PdCu2TlCl8 (space group #2) by r²SCAN+rVV10 → m_e* 12.00 mₑ
C7H7ClO4 (space group #2) by r²SCAN+rVV10 → energy offset between the first and second valence bands 0.00 eV
MoAs2 (space group #12), (010) in-plane biaxial strain of -1% by DFT-r2SCAN → mean atomic volume 16.8 A^3/atom; vs experiment: unstrained MoAs2 (C2): volume 16.77 Å³/atom (diffraction)
AlTi4N3 (space group P63/mmc) by r²SCAN+D3 → bulk modulus K 220 GPa; vs experiment: bulk modulus 216 GPa (MAX phase)
Ba2CaAl2As4 (space group C2/m), interstitial H by r²SCAN+rVV10 with HSE06 band edges → (+1/-1) CTL above the VBM 0.58 eV, (+1/-1) CTL below the CBM 0.26 eV
C14H16NiO2P2Se4 (space group #2) by r²SCAN+rVV10 → energy above the convex hull 158 meV/atom, cohesion energy 4.63 eV atom⁻¹, volumetric mass density 2.37 g/cm^3
Ti6HfNb2In3 (space group Cmmm) by PET-OMat-S (machine-learned potential) → mean atomic volume 18.9 A^3/atom
CsScNpS5 (space group Cmcm) by r²SCAN+rVV10 → VB effective density of states at 300 K 1.5e+19 cm^-3, energy offset ΔE to the next same-spin valence band 0.25 eV, energy separation between the spin-up and spin-down valence-band maxima 0.66 eV
tetragonal ZnGeAs2(100) with a C49 ZrSi2(010) overlayer by r²SCAN+rVV10 (remark: this method failed a lab check: work of separation) → work of separation 2.15 J m⁻²
Pt2AlSi (space group P21/m) by DFT-r2SCAN → interband part of Im ε(ω) at a photon energy of 0.5 eV 30, interband part of Im ε(ω) at a photon energy of 0.75 eV 24, interband part of Im ε(ω) at a photon energy of 1 eV 23, interband part of Im ε(ω) at a photon energy of 1.25 eV 14, interband part of Im ε(ω) at a photon energy of 1.5 eV 13, interband part of Im ε(ω) at a photon energy of 2 eV 9.4
PdTe/GaP(100) interface by r²SCAN with HSE06 band edges (remark: this method failed its lab check) → electron injection barrier 1.21 eV, hole injection barrier 1.02 eV
Li4MnCr3(PO4)4 (space group Pm) by r²SCAN+U → energy above the convex hull 35 meV/atom, volumetric mass density 3.44 g/cm^3
C54 Al2Ru, (100) in-plane biaxial strain of -0.5% by DFT-PBEsol (remark: without LO-TO splitting) → ω_max(Γ) 475 cm-1
V2FeO6 (space group #14) by r²SCAN+U → energy offset ΔE to the next same-spin valence band 0.00 eV
Zr5VSb2 (space group I4/mcm) by DFT-r2SCAN → ω_p 2.73 eV, rms electron group velocity at E_F 2.65 ×10⁵ m/s, ρ·λ 20.1 ×10⁻¹⁶ Ω m², minimum unscreened plasma frequency 1.90 eV, largest intraband plasma frequency 3.89 eV, ρλ along the most favorable axis 11.1 ×10⁻¹⁶ Ω m²
NiMn2 (space group #71), vacancy: Ni by r²SCAN, with the LDA for the positron → defect-free positron lifetime τ_bulk 113 ps
C14 Laves phase Fe2Ti by DFT-r2SCAN → volumetric mass density 6.64 g/cm^3, E_compound − E_competing phases 7 meV/atom, cohesion energy 4.88 eV atom⁻¹, DOS at the Fermi level 0.51 per eV per atom
SnTi2O5 (space group #63) by DFT-r2SCAN → computed smallest direct gap 1.00 eV
Pd6SbAs2 (space group #12) by DFT-r2SCAN → ω_p 3.85 eV, rms electron group velocity at E_F 4.58 ×10⁵ m/s, ρ·λ 16.7 ×10⁻¹⁶ Ω m², minimum unscreened plasma frequency 3.31 eV, largest intraband plasma frequency 4.54 eV, ρλ along the most favorable axis 13.5 ×10⁻¹⁶ Ω m²
Al2InNAs2 (space group #8), keeping the InAl2NSb2 lattice by DFT-HSE06 → density of states within about 0.2 eV of the Fermi energy 0.238 states/eV per atom
GdNaGeO4 (space group #62) by r²SCAN and HSE06 → static ε_r 8.7
Co2Fe13 (space group #12) by DFT-r2SCAN → mean atomic volume 11.6 A^3/atom
ZrMn2CaO6 (space group #146) by r²SCAN+U → magnetization 0.80 T
AlIn3Mg4Ba2 (space group #115) by DFT-r2SCAN → maximum ρλ over the transport axes 22.1 ×10⁻¹⁶ Ω m²